{"formula": "SrPdSnGe2 (strontium palladium tin germanide)", "sg": "#107", "xc": "r²SCAN", "electrons per atom (filled shells, Pd 4d)": 9.3, "band centre from the Fermi level (filled shells, Pd 4d) [eV]": -3.69, "electrons per atom (filled shells, Sn 5s)": 1.5, "band centre from the Fermi level (filled shells, Sn 5s) [eV]": -7.46, "electrons per atom (filled shells, Sn 5p)": 2.8, "band centre from the Fermi level (filled shells, Sn 5p) [eV]": -3.13}
{"formula": "chalcopyrite AIS", "sg": "#122", "case": "holes in the valence band", "xc": "r²SCAN with spin–orbit coupling", "remark": "The undoped crystal's own electrons and holes change the coefficient by 10 μV/K or more up to 10¹⁸ per cm³ at 900 K, and the second set's often at heavier doping and lower temperature too. Those values hang on the gap, and on giving electrons and holes the same relaxation time. r2SCAN usually makes a gap too narrow. HSE06 gives these bands a gap of 1.48 eV", "highest power factor over relaxation time (with a coefficient of at least 100 microvolt per K, 300 K) [×10¹⁰ W/(m K² s)]": 9.2}
{"formula": "ordered Hg0.8Cd0.2Se", "sg": "#119", "xc": "r²SCAN+rVV10", "field gradient Vzz (Cd) [×10²¹ V/m²]": 0.61, "field gradient's asymmetry (Cd)": 0.00}
{"formula": "Fe-Ni compound FeNi3", "sg": "#123", "xc": "r²SCAN", "field gradient Vzz (Fe) [×10²¹ V/m²]": 2.81, "field gradient's asymmetry (Fe)": 0.00}
{"formula": "Mn2RuN (manganese ruthenium nitride)", "sg": "#160", "xc": "r²SCAN", "remark": "metallic, and in good metals electrons carry most of the heat", "bulk over shear modulus": 1.55, "longitudinal sound speed [km/s]": 6.14, "transverse sound speed [km/s]": 3.61, "mean sound speed [km/s]": 4.00, "Debye temperature [K]": 533, "minimum lattice thermal conductivity [W/(m K)]": 1.5}
{"formula": "Ag2MgGeSe2Te2", "sg": "#5", "xc": "r²SCAN", "remark": "without LO-TO splitting", "highest zone-center phonon frequency [cm⁻¹]": 272}
{"formula": "film of monoclinic MnPS3(001) on trigonal Mg4Nb2O9(0001)", "xc": "r²SCAN+rVV10", "work of separation [J/m²]": 0.397, "shortest distance across [Å]": 2.80, "interface dipole [eV]": -0.192}
{"formula": "molybdenum sulfide selenide", "sg": "#164", "case": "N_S defect", "xc": "r²SCAN+rVV10, against HSE06's band edges", "defect's acceptor level, above the valence-band top [eV]": 0.21, "defect's deepest level, from the nearer band edge [eV]": 0.21, "peak of the defect's emission [eV]": 1.04, "defect's classical barrier to capture [eV]": 5.75}
{"formula": "ScSiGeTaO8", "sg": "I-4m2", "case": "+1.6% biaxial strain in the (001) plane", "xc": "r²SCAN+rVV10", "hole mass (harmonic mean over directions) [m_e]": 2.640}
{"formula": "manganese(II) telluride", "sg": "#136", "xc": "GGA-PBEsol", "remark": "not the ground state; without LO-TO splitting", "highest zone-center phonon frequency [cm⁻¹]": 199, "measured": "MnTe (F-43m): highest zone-centre phonon = 190 cm⁻¹ (film, 17 K, Raman scattering)"}
{"formula": "Mg-Sn compound Mg5Sn6", "sg": "#71", "xc": "r²SCAN", "mean Bader charge (Mg) [e]": 1.49, "mean Bader charge (Sn) [e]": -1.24}
{"formula": "amorphous Al63Zr37 oxide", "xc": "r²SCAN+rVV10", "remark": "a learned potential made the glass", "electronic dielectric constant": 3.61, "static dielectric constant": 14.0}
{"formula": "ordered CaAgTeI0.5Cl0.5", "sg": "#12", "xc": "rev-vdW-DF2", "hole mass (harmonic mean over directions) [m_e]": 0.516}
{"formula": "ordered Cs2Cd0.5Zn0.5Sn", "sg": "#12", "xc": "r²SCAN", "mean electron effective mass [electron masses]": 0.65}
{"formula": "CSi2", "sg": "#156", "xc": "GGA-PBEsol", "density [g/cm³]": 2.956, "mean distance to the nearest neighbour [Å]": 1.970, "lattice constant a [Å]": 3.076, "lattice constant c [Å]": 18.70, "mean distance from the C site to its 4 nearest neighbours [Å]": 1.855}
{"formula": "crystalline Zr3Mo electrode on a-HfSiO4, with 2 interfacial O atoms per nm²", "xc": "r²SCAN with HSE06 band edges", "remark": "a learned potential made the glass; doubtful", "hole barrier [eV]": 5.036}